PBEsol run on SnGeO4 (space group No. 119), -1.5% (100) biaxial strain finished: calculated electronic band gap = 1.48 eV
HSE06 run on rocksaline MgWN2 finished: calculated electronic band gap = 1.59 eV
HSE06 run on LiMnAs (space group No. 129) finished: calculated electronic band gap = 1.37 eV
an optimally tuned hybrid with spin-orbit coupling run on rutile tin dioxide finished: calculated electronic band gap = 3.65 eV; vs experiment: band gap 3.5 eV (n-type electrode)
HSE06@PBE run on wurtzite gallium nitride, (0001) biaxial strain, ε∥ = -2.25%, ε⊥ = 0 finished: calculated electronic band gap = 3.47 eV; vs experiment: unstrained GaN (P63mc): band gap 3.44 eV (direct)
HSE06 run on Cs2NaScH6 (space group No. 225) finished: calculated electronic band gap = 4.18 eV
PBEsol run on Sb, (11-20) film, about 11 Å thick, with Bi for the outermost Sb finished: calculated electronic band gap = 0.00 eV
GW (G0W0 from PBEsol) run on 4H-silicon carbide, +4.5% (0001) biaxial strain finished: calculated electronic band gap = 2.60 eV; vs experiment: unstrained SiC (4H, P63mc): band gap 3.2 eV (scanning tunnelling spectroscopy)
HSE06 run on yttrium oxybromide (space group No. 129) finished: calculated electronic band gap = 5.64 eV
HSE06 run on NbHTe2 (space group R3m) finished: calculated electronic band gap = 1.52 eV
HSE06 run on BiGeVO6 (space group P312) finished: calculated electronic band gap = 1.65 eV
HSE06 run on YAgSe2 (space group No. 113) finished: calculated electronic band gap = 1.83 eV